First-principles data

PET-OMat-S (machine-learned potential) gives WMo2 intermetallic (P-3m1, no. 164) a wavenumber of the lowest-lying optical phonon at the Brillouin zone centre (negative if imaginary) of 174.9 1/cm.

GGA-PBEsol gives MoSi3C4 (P3m1, no. 156) a wavenumber of the lowest-lying optical phonon at the Brillouin zone centre (negative if imaginary) of 113.1 1/cm.

GGA-PBEsol gives the zinc indium aluminum oxide ZnInAlO4 (R3m, no. 160) a wavenumber of the lowest-lying optical phonon at the Brillouin zone centre (negative if imaginary) of 92.36 1/cm, a κ_l,avg (300 K) of 22.99 W/mK, a κ_L perpendicular to c at 300 K of 26.11 W/mK, a κ_L along the c axis at 300 K of 16.75 W/mK and an average κ_L at 300 K (isotopically pure) of 23.51 W/mK.

DFT-LDA predicts that ZnO (zinc monoxide) (uniaxial strain ∥ [1-100]: -1%) has a wavenumber of the lowest-lying optical phonon at the Brillouin zone centre (negative if imaginary) of 88.70 1/cm.

SevenNet-l3i5 (machine-learned potential) gives the tin zinc oxide Sn2ZnO3 (P-3m1, no. 164) a wavenumber of the lowest-lying optical phonon at the Brillouin zone centre (negative if imaginary) of -114.9 1/cm.

r2SCAN meta-GGA gives Co2P (dicobalt phosphide) (Fm-3m, no. 225) a wavenumber of the lowest-lying optical phonon at the Brillouin zone centre (negative if imaginary) of 314.7 1/cm.

GGA-PBEsol gives CsBr2F (P4/mmm) a wavenumber of the lowest-lying optical phonon at the Brillouin zone centre (negative if imaginary) of -29.12 1/cm.

PET-MAD-S 1.6 (machine-learned potential) predicts that InN (indium mononitride) has a wavenumber of the lowest-lying optical phonon at the Brillouin zone centre (negative if imaginary) of 87.25 1/cm.

Buckingham (force field) predicts that anatase titanium(IV) oxide (I41/amd, no. 141) (under an applied pressure of 3 GPa) has a wavenumber of the lowest-lying optical phonon at the Brillouin zone centre (negative if imaginary) of 227.3 1/cm.

GGA-PBE predicts that CsCl-type ZnAu (uniaxial strain ∥ [111]: -0.5%) has a wavenumber of the lowest-lying optical phonon at the Brillouin zone centre (negative if imaginary) of 142.2 1/cm.

PBEsol+D3(BJ) predicts that the lithium aluminum silicide LiAlSi (F-43m, no. 216) (under biaxial strain of +1% in the (110) plane) has a wavenumber of the lowest-lying optical phonon at the Brillouin zone centre (negative if imaginary) of 351.8 1/cm.

GGA-PBEsol predicts that the calcium magnesium antimonide CaMg2Sb2 (P-3m1, no. 164) (under an applied pressure of 3 GPa) has a wavenumber of the lowest-lying optical phonon at the Brillouin zone centre (negative if imaginary) of 83.96 1/cm, a κ_l,avg (300 K) of 7.153 W/mK, a κ_L perpendicular to c at 300 K of 6.920 W/mK, a κ_L along the c axis at 300 K of 7.619 W/mK and an average κ_L at 300 K (isotopically pure) of 7.256 W/mK. When CaMg2Sb2 (P-3m1) at ambient pressure is measured, the thermal conductivity is 4.55 W/(m K) (polycrystal, 295 K, laser flash).

PET-MAD-S 1.6 (machine-learned potential) predicts that MgAgZn2 intermetallic (Fm-3m, no. 225) (under an applied pressure of 4 GPa) has a wavenumber of the lowest-lying optical phonon at the Brillouin zone centre (negative if imaginary) of 131.4 1/cm.

MACE-MPA-0 (machine-learned potential) gives RuPt5Ge2Si (Pm, no. 6) a wavenumber of the lowest-lying optical phonon at the Brillouin zone centre (negative if imaginary) of 31.80 1/cm.

MACE-MPA-0 (machine-learned potential) predicts that MoRhAl2 intermetallic (P4/mmm, no. 123) has a wavenumber of the lowest-lying optical phonon at the Brillouin zone centre (negative if imaginary) of 64.27 1/cm.

PET-MAD-S 1.6 (machine-learned potential) gives Ga4PAs2Sb (R3m, no. 160) a wavenumber of the lowest-lying optical phonon at the Brillouin zone centre (negative if imaginary) of 47.55 1/cm.

PET-OMat-S (machine-learned potential) gives the scandium indium aluminum nitride Sc2InAlN4 (Cmmm, no. 65) a wavenumber of the lowest-lying optical phonon at the Brillouin zone centre (negative if imaginary) of 125.3 1/cm.

optB88-vdW gives CuAl intermetallic (P-6m2, no. 187) a wavenumber of the lowest-lying optical phonon at the Brillouin zone centre (negative if imaginary) of 182.0 1/cm.

GGA-PBEsol predicts that LiBGeO4 (I-4, no. 82) has a wavenumber of the lowest-lying optical phonon at the Brillouin zone centre (negative if imaginary) of 230.9 1/cm, a κ_l,avg (300 K) of 19.41 W/mK, a κ_L perpendicular to c at 300 K of 19.64 W/mK, a κ_L along the c axis at 300 K of 18.96 W/mK and an average κ_L at 300 K (isotopically pure) of 20.17 W/mK.

GGA-PBEsol predicts that Ga3NP2 (I-4m2, no. 119) (under biaxial strain of -0.75% in the (001) plane) has a wavenumber of the lowest-lying optical phonon at the Brillouin zone centre (negative if imaginary) of 87.98 1/cm, a κ_l,avg (300 K) of 34.13 W/mK, a κ_L perpendicular to c at 300 K of 37.06 W/mK and an average κ_L at 300 K (isotopically pure) of 35.32 W/mK.

PET-MAD-S 1.6 (machine-learned potential) gives AuCu2In intermetallic (P-3m1, no. 164) a wavenumber of the lowest-lying optical phonon at the Brillouin zone centre (negative if imaginary) of 66.02 1/cm.

DFT-LDA gives Ru3Pt (P-6m2) a wavenumber of the lowest-lying optical phonon at the Brillouin zone centre (negative if imaginary) of 83.08 1/cm.

GGA-PBEsol gives GaAs (gallium monoarsenide) (uniaxial strain ∥ [110]: +1.2%) a wavenumber of the lowest-lying optical phonon at the Brillouin zone centre (negative if imaginary) of 263.8 1/cm, a κ_l,avg (300 K) of 35.54 W/mK and an average κ_L at 300 K (isotopically pure) of 36.26 W/mK. In the lab, unstrained GaAs (F-43m) shows a thermal conductivity of 0.46 W/(cm K) (300 K).

MACE-MPA-0 (machine-learned potential) predicts that C13Si3 (P3m1, no. 156) has a wavenumber of the lowest-lying optical phonon at the Brillouin zone centre (negative if imaginary) of 62.19 1/cm.